orthorhombic ordered CdS0.5Te0.5 in Pmn2_1, #31, at 1.5 GPa
functional: MS2
calculated band gap: 0.7 eV

In3Al4As4Bi3 in R3m, at 4 GPa
functional: r²SCAN
change in volume: -6.337 %

tetragonal ScPd4Au3 in I4/mmm, #139
functional: SevenNet-0 (machine-learned potential)
lowest optical phonon at the zone centre (negative if imaginary): 69.42 cm⁻¹

Cu3GeO4 in I-42m
functional: r2SCAN+U
nearest neighbours (Ge–O): 1.76 Å
nearest neighbours (Cu–O): 2.00 Å

2H-WS2 in P6_3/mmc, #194
functional: r2SCAN+SOC
remark: The undoped crystal's own electrons and holes change the coefficient by 10 μV/K or more up to 10¹⁸ per cm³ at 900 K, and the second set's often at heavier doping and lower temperature too. Those values hang on the gap, and on giving electrons and holes the same relaxation time. r2SCAN usually makes a gap too narrow. HSE06 gives these bands a gap of 1.60 eV
undoped Seebeck coefficient (900 K): -54 μV/K

ferberite (FeWO4)
functional: WC
density of states within about 0.4 eV of the Fermi level: 0.496 states/eV per atom
spin polarisation near the Fermi level: -99.73 %
largest spin moment on one atom: 3.606 μB
observed: ordered moment 4.75 μB (for Fe, 30 K, neutron powder diffraction)

skippenite (Bi2TeSe2) in R-3m, holes
functional: HSE06+SOC
Seebeck coefficient at 600 K (doping 1e+19 per cm³): 270 μV/K
Seebeck coefficient at 600 K (doping 1e+20 per cm³): 235 μV/K
Seebeck coefficient at 600 K (doping 1e+21 per cm³): 106 μV/K

tetragonal SmMg2H7 in P4_12_12, #92, (101) slab, terminated by H over 2 H, from the bulk band edges
functional: r²SCAN
remark: 4f levels left out
surface electron affinity: 2.9 eV

Pd in Fm-3m
functional: r²SCAN
isotropic shear modulus: 57.7 GPa
isotropic Young's modulus: 157 GPa
isotropic Poisson's ratio: 0.358
elastic constant C11: 235 GPa
elastic constant C12: 159 GPa
elastic constant C13: 159 GPa
observed: shear modulus 44 GPa (ultrasonic pulse-echo overlap), Young's modulus 113 GPa (polycrystal, 291 K, cast, static or longitudinal vibrations), Poisson's ratio 0.39 (fcc), C11 226 GPa (fcc, single crystal, 298 K), C12 177.1 GPa (single crystal, 293 K, ultrasonic)

tetragonal Cs2(UO2)2(SeO4)3 in P-42_1m, #113
functional: r2SCAN+SOC
valence spin splitting: 15 meV
conduction spin splitting: 9 meV

monoclinic Ca5Mn4O9 in Cm, #8
functional: r2SCAN+U
volume: 12 Å³ per atom

monoclinic Na4Pd(PO4)2 in C2/m, #12
functional: r²SCAN
electrons per atom (filled shells, Pd 4d): 8.6
band centre from the valence band top (filled shells, Pd 4d): -1.32 eV
electrons per atom (filled shells, P 3p): 1.1
band centre from the valence band top (filled shells, P 3p): -5.54 eV
electrons per atom (filled shells, O 2p): 5.1
band centre from the valence band top (filled shells, O 2p): -3.38 eV

monoclinic Hg2BrF3 in C2/m, #12
functional: r2SCAN+rVV10
mean Bader charge (Hg): 1.19 e
mean Bader charge (Br): -0.29 e
mean Bader charge (F): -0.69 e

Pd13P2 in P-1
functional: r²SCAN
mean Bader basin volume (Pd): 15.8 Å³
mean Bader basin volume (P): 10.9 Å³

orthorhombic La2Pd2Ga in Immm, #71
functional: r²SCAN
plasma frequency: 3.77 eV
rms Fermi velocity: 4.36 ×10⁵ m/s
resistivity times mean free path: 15.8 ×10⁻¹⁶ Ω m²
lowest plasma frequency: 3.61 eV
highest plasma frequency: 3.90 eV
resistivity times mean free path along best axis: 14.8 ×10⁻¹⁶ Ω m²

marcasite-type RuAs2, at T = 600 K
functional: r²SCAN
frequency below which heat is carried in 100 nm grains (50%): 140 cm-1
frequency below which heat is carried in 100 nm grains (90%): 216 cm-1

MgScHfS4 in Imma
functional: r²SCAN
quadrupole coupling size (Sc): 2.21 MHz
highest NQR line (Sc): 0.430 MHz
field gradient Vzz (Hf): -3.40 ×10²¹ V/m²
field gradient's asymmetry (Hf): 0.47
quadrupole coupling size (Hf): 277 MHz
highest NQR line (Hf): 58.0 MHz

tetragonal LiY2Si2 in P4/mbm, #127
functional: r²SCAN
nearest neighbours (Si–Si): 2.40 Å
nearest neighbours (Li–Si): 2.89 Å
nearest neighbours (Y–Si): 2.94 Å

monoclinic NaErO2 in C2/c, #15
functional: r²SCAN
electron density of states mass: 0.42 m_e
effective density of conduction states at 300 K: 6.8e+18 per cm³
distance to the next conduction band: 0.23 eV

CaTaO2N in Pmc21, holes
functional: r2SCAN+SOC
highest power factor over relaxation time (300 K): 23 ×10¹⁰ W/(m K² s)
highest power factor over relaxation time (600 K): 38 ×10¹⁰ W/(m K² s)
highest power factor over relaxation time (900 K): 52 ×10¹⁰ W/(m K² s)

orthorhombic MgZrN2 in Pnma, #62, free carriers (electrons)
functional: HSE06+SOC
Seebeck coefficient at 300 K (doping 1e+18 per cm³): -494 μV/K
Seebeck coefficient at 300 K (doping 1e+19 per cm³): -299 μV/K
Seebeck coefficient at 300 K (doping 1e+20 per cm³): -122 μV/K
Seebeck coefficient at 300 K (doping 1e+21 per cm³): -31 μV/K

orthorhombic Ca2AgBiS4 in Fmm2, #42, vanadium incorporated on the Ca sublattice
functional: HSE06
transition level above valence band (+1/0): 0.27 eV
transition level below conduction band (+1/0): 1.04 eV

TiWO4 in P2/m
functional: r2SCAN+U
net magnetic moment: 0.0 μB per atom

orthorhombic Ta4CTe8 in Pbam, #55
functional: r2SCAN+rVV10
field gradient Vzz (C): -1.19 ×10²¹ V/m²
field gradient's asymmetry (C): 0.01

tetragonal Rh2Pt3 in I4/mmm, #139
functional: r²SCAN
unscreened plasma energy of free electrons: 6.70 eV
least unscreened plasma energy over polarisations: 5.72 eV
plasmonic quality −ε1/ε2 at 633 nm: 1.1
sunlight absorbed by an opaque piece: 18 %
daylight through a 10 nm film: 14 %
width of hyperbolic range: 0.00 eV

monoclinic CsNpF5 in C2/c, #15
functional: r²SCAN
energy above hull: 66 meV/atom
cohesive energy: 5.06 eV/atom
density: 4.04 g/cm³
formation energy with spin-orbit coupling: -3.708 eV/atom

orthorhombic MgSeO3 in Pnma, #62, Fe incorporated on the Mg sublattice, in the growth environment that most promotes this defect
functional: r2SCAN with HSE06 band edges
formation energy with Fermi level at valence band top (charge -1): 5.52 eV
formation energy with Fermi level at valence band top (charge -2): 10.56 eV

tetragonal Pd5Zn2Al in I4/mmm, #139
functional: r²SCAN
reflectance (450 nm): 56 %
reflectance (550 nm): 62 %
reflectance (633 nm): 64 %
reflectance (650 nm): 64 %

tetragonal Ru2Al3 in I4/mmm, #139
functional: r²SCAN
plasma energy: 4.4 eV
root mean square Fermi speed: 0.66 ×10⁶ m/s
states of both spins at Fermi level: 0.23 per eV per atom
electron phonon coupling lambda: 0.17
transport electron phonon coupling: 0.16
phonon energy below which half of the transport coupling lies: 22 meV

hexagonal Sc2Re3Al in P6_3/mmc, #194
functional: r²SCAN
calculated band gap: 0.0 eV

Sr3MnBr8 in C222
functional: r2SCAN+U+rVV10
field gradient Vzz (Mn): -0.91 ×10²¹ V/m²
field gradient's asymmetry (Mn): 0.03
quadrupole coupling size (Mn): 7.29 MHz
highest NQR line (Mn): 2.19 MHz

EuTiSiO5 in C2/c
functional: r²SCAN
mean electron effective mass: 3.60 electron masses